Calculated properties

PBEsol+DMFT gives VIr3 in Pm-3m a coefficient of the T-linear term in the electronic heat capacity of 5.336 mJ/(mol K²).
PBEsol+DMFT gives CoCu in Amm2 a coefficient of the T-linear term in the electronic heat capacity of 41.96 mJ/(mol K²).
PBEsol+DMFT predicts that MoCrGaC in P-3m1 has a coefficient of the T-linear term in the electronic heat capacity of 9.436 mJ/(mol K²).
PBEsol+DMFT predicts that B4 Ca2 Co4 N1 O1 in Cmmm, orthorhombic (-1.2% uniaxial strain along [100]) has a coefficient of the T-linear term in the electronic heat capacity of 20.03 mJ/(mol K²).
PBEsol+DMFT gives a (11-20)-oriented film of C1 Ir1 V2 (about 7 Å thick (on the ordered crystal's own axes)) a coefficient of the T-linear term in the electronic heat capacity of 10.372 mJ/(mol K²).
PBEsol+DMFT gives Hf1 Si4 Ta6 Ti1 in Amm2, orthorhombic a coefficient of the T-linear term in the electronic heat capacity of 16.33 mJ/(mol K²).
PBEsol+DMFT gives Al3 Nb2 in Fdd2, orthorhombic a coefficient of the T-linear term in the electronic heat capacity of 7.650 mJ/(mol K²).
PBEsol+DMFT gives iron distannide (FeSn2) in I4/mcm, tetragonal a coefficient of the T-linear term in the electronic heat capacity of 42.75 mJ/(mol K²).
PBEsol+DMFT gives ScPd2Co in P4/mmm a coefficient of the T-linear term in the electronic heat capacity of 52.68 mJ/(mol K²).
PBEsol+DMFT gives CoSi in R-3m a coefficient of the T-linear term in the electronic heat capacity of 6.620 mJ/(mol K²). Experimentally, CoSi (P213) has a Sommerfeld coefficient of 1 mJ/(mol K²) (at a low temperature, from the heat capacity, on a single crystal).
PBEsol+DMFT gives B1 Co6 Hf2 in Fm-3m, cubic (-0.75% biaxial strain in the (001) plane) a coefficient of the T-linear term in the electronic heat capacity of 32.211 mJ/(mol K²).
PBEsol+DMFT predicts that Cu1 Pd1 Sn1 in P4/nmm, tetragonal has a coefficient of the T-linear term in the electronic heat capacity of 3.183 mJ/(mol K²).
PBEsol+DMFT predicts that Mg1 N1 Ti3 in Pm-3m, cubic has a coefficient of the T-linear term in the electronic heat capacity of 8.855 mJ/(mol K²).
PBEsol+DMFT predicts that Al2 Fe3 Ti1 in P4/mmm, tetragonal (-2.4% biaxial strain in the (001) plane) has a coefficient of the T-linear term in the electronic heat capacity of 30.300 mJ/(mol K²).
PBEsol+DMFT predicts that L21 NbCo2Al has a coefficient of the T-linear term in the electronic heat capacity of 27.076 mJ/(mol K²).
PBEsol+DMFT gives As2 Re1 Ti1 in Pmc21, orthorhombic a coefficient of the T-linear term in the electronic heat capacity of 6.220 mJ/(mol K²).